We ran GFN1-xTB (tight binding) on Pb6SSe3Te2 (#12) and found that its B0 is 95 GPa. When Sr2CaGa2Ge2 (Immm) is calculated with r2SCAN meta-GGA, the B0 is 46 GPa. We ran r2SCAN meta-GGA on MgAl2SiO6 (#148) and found that its B0 is 226 GPa. We ran r2SCAN meta-GGA on the Sc-Fe-In compound Sc2FeIn8 (#123) and found that its B0 is 66 GPa. We ran r2SCAN+rVV10 on CdP2 (cadmium phosphide) (#98) and found that its B0 is 56 GPa. We ran r2SCAN meta-GGA on the W-Rh compound W2Rh (#227) and found that its B0 is 262 GPa. We ran r2SCAN meta-GGA on the La-Ru-Al compound LaRuAl (#12) and found that its B0 is 73 GPa. We ran r2SCAN meta-GGA on the Ta-Nb-Rh compound Ta4Nb5Rh2 (#12) and found that its B0 is 208 GPa. We ran r2SCAN meta-GGA on La2CoTiAsN3 (#129) and found that its B0 is 126 GPa. We ran r2SCAN meta-GGA on the La-Y-Ni-Ir compound LaYNiIr (#38) and found that its B0 is 83 GPa. We ran r2SCAN+D3 on rock-salt EuTe and found that its B0 is 37 GPa. In the lab, EuTe (Fm-3m) shows a bulk modulus of 40 GPa (high-pressure compression). We ran r2SCAN meta-GGA on SrNbVO6 (strontium niobium vanadium oxide) (#143) and found that its B0 is 95 GPa. We ran r2SCAN meta-GGA on SrWN3 (strontium tungsten nitride) (#1) and found that its B0 is 114 GPa. We ran r2SCAN meta-GGA on Ca2AlSi3 (calcium aluminum silicide) (#44) and found that its B0 is 60 GPa. We ran r2SCAN meta-GGA on the Rh-Au-In compound Rh5AuIn4 (#123) and found that its B0 is 175 GPa. When the Ca-Zn-In-Ga compound Ca2Zn3InGa4 (#115) is calculated with r2SCAN meta-GGA, the B0 is 63 GPa.